Pd3S (Cmcm)
functional: r2SCAN
volume at 300 K: 15.95 Å³/atom
density at 300 K: 9.14 g/cm³
static bulk modulus: 105 GPa
bulk modulus at 0 K: 103 GPa
bulk modulus at 300 K: 99 GPa
heat capacity at constant pressure at 300 K: 95.6 J/(mol K)
measured: Pd3S (orthorhombic high-temperature phase, Ama2): density 9.58 g/cm³ (quenched, direct density measurement)

chalcopyrite CdSnAs2 (I-42d)
functional: r²SCAN+rVV10
volume at 300 K: 28.13 Å³/atom
density at 300 K: 5.62 g/cm³
static bulk modulus: 58 GPa
bulk modulus at 0 K: 57 GPa
bulk modulus at 300 K: 57 GPa
heat capacity at constant pressure at 300 K: 95.6 J/(mol K)
measured: density 5.72 g/cm³ (chalcopyrite), heat capacity 97.6 J/(mol K)

GaAl3Sb4 (P-43m)
functional: r²SCAN+rVV10
volume at 300 K: 29.19 Å³/atom
density at 300 K: 4.53 g/cm³
static bulk modulus: 57 GPa
bulk modulus at 0 K: 56 GPa
bulk modulus at 300 K: 56 GPa
heat capacity at constant pressure at 300 K: 184.0 J/(mol K)

antifluorite Mg2Si
functional: r2SCAN
volume at 300 K: 21.54 Å³/atom
density at 300 K: 1.97 g/cm³
static bulk modulus: 58 GPa
bulk modulus at 0 K: 57 GPa
bulk modulus at 300 K: 55 GPa
heat capacity at constant pressure at 300 K: 68.4 J/(mol K)
measured: volume 21.34 Å³/atom (diffraction), density 1.95 g/cm³ (fluorite, calculated from lattice constant), bulk modulus 55 GPa, heat capacity 67.84 J/(mol K) (C1, 298 K)

2H-CuScO2 (P63/mmc)
functional: r2SCAN
volume at 300 K: 12.81 Å³/atom
density at 300 K: 4.55 g/cm³
static bulk modulus: 143 GPa
bulk modulus at 0 K: 140 GPa
bulk modulus at 300 K: 139 GPa
heat capacity at constant pressure at 300 K: 78.8 J/(mol K)
measured: volume 12.77 Å³/atom (50 K, diffraction)

CdZnS2 (Pmc21)
functional: r2SCAN
volume at 300 K: 22.49 Å³/atom
density at 300 K: 4.46 g/cm³
static bulk modulus: 68 GPa
bulk modulus at 0 K: 67 GPa
bulk modulus at 300 K: 66 GPa
heat capacity at constant pressure at 300 K: 92.0 J/(mol K)

Ca2Ru2O7 (Fd-3m)
functional: r2SCAN
volume at 300 K: 12.18 Å³/atom
density at 300 K: 4.89 g/cm³
static bulk modulus: 168 GPa
bulk modulus at 0 K: 164 GPa
bulk modulus at 300 K: 162 GPa
heat capacity at constant pressure at 300 K: 219 J/(mol K)

rhombohedral MoB2
functional: r2SCAN
volume at 300 K: 9.21 Å³/atom
density at 300 K: 7.07 g/cm³
static bulk modulus: 309 GPa
bulk modulus at 0 K: 301 GPa
bulk modulus at 300 K: 299 GPa
heat capacity at constant pressure at 300 K: 48.9 J/(mol K)
measured: density 7.12 g/cm³ (rhomb), bulk modulus 314 GPa (powder, synchrotron XRD in diamond anvil cell to 24.1 GPa); MoB2 (P6/mmm): volume 8.27 Å³/atom (diffraction)

Mg2GeO4 (Pnma)
functional: r2SCAN
volume at 300 K: 11.04 Å³/atom
density at 300 K: 3.98 g/cm³
static bulk modulus: 121 GPa
bulk modulus at 0 K: 117 GPa
bulk modulus at 300 K: 115 GPa
heat capacity at constant pressure at 300 K: 128.8 J/(mol K)
measured: density 4.029 g/cm³ (olivine, single crystal, 298 K), bulk modulus 124.6 GPa (powder, synchrotron XRD in a diamond-anvil cell); Mg2GeO4 (Fd-3m): volume 10.01 Å³/atom (diffraction)

MgZn7Se8 (F-43m)
functional: r2SCAN
volume at 300 K: 23.36 Å³/atom
density at 300 K: 4.95 g/cm³
static bulk modulus: 63 GPa
bulk modulus at 0 K: 62 GPa
bulk modulus at 300 K: 61 GPa
heat capacity at constant pressure at 300 K: 379 J/(mol K)

Ag3Ga2AlSe6 (I-4)
functional: r2SCAN
volume at 300 K: 24.95 Å³/atom
density at 300 K: 5.34 g/cm³
static bulk modulus: 58 GPa
bulk modulus at 0 K: 57 GPa
bulk modulus at 300 K: 56 GPa
heat capacity at constant pressure at 300 K: 284 J/(mol K)

chalcopyrite CdGeAs2 (I-42d)
functional: r²SCAN+rVV10
volume at 300 K: 25.09 Å³/atom
density at 300 K: 5.54 g/cm³
static bulk modulus: 64 GPa
bulk modulus at 0 K: 63 GPa
bulk modulus at 300 K: 62 GPa
heat capacity at constant pressure at 300 K: 94.4 J/(mol K)
measured: density 5.6 g/cm³ (chalcopyrite, pycnometric), bulk modulus 70 GPa, heat capacity 96 J/(mol K)

Ba3Lu4O9 (R3)
functional: r2SCAN
volume at 300 K: 16.33 Å³/atom
density at 300 K: 7.98 g/cm³
static bulk modulus: 120 GPa
bulk modulus at 0 K: 118 GPa
bulk modulus at 300 K: 115 GPa
heat capacity at constant pressure at 300 K: 346 J/(mol K)
measured: volume 16.24 Å³/atom (diffraction)

HgCdTe2 (P-4m2)
functional: r²SCAN+rVV10
volume at 300 K: 34.81 Å³/atom
density at 300 K: 6.78 g/cm³
static bulk modulus: 43 GPa
bulk modulus at 0 K: 42 GPa
bulk modulus at 300 K: 42 GPa
heat capacity at constant pressure at 300 K: 98.0 J/(mol K)

Zn4B6O12S (I-43m)
functional: r2SCAN
volume at 300 K: 9.73 Å³/atom
density at 300 K: 4.08 g/cm³
static bulk modulus: 192 GPa
bulk modulus at 0 K: 186 GPa
bulk modulus at 300 K: 185 GPa
heat capacity at constant pressure at 300 K: 331 J/(mol K)
measured: volume 9.67 Å³/atom (20 K, diffraction)

MgZnSn2As4 (I-4)
functional: r²SCAN+rVV10
volume at 300 K: 26.30 Å³/atom
density at 300 K: 4.95 g/cm³
static bulk modulus: 60 GPa
bulk modulus at 0 K: 59 GPa
bulk modulus at 300 K: 58 GPa
heat capacity at constant pressure at 300 K: 188.0 J/(mol K)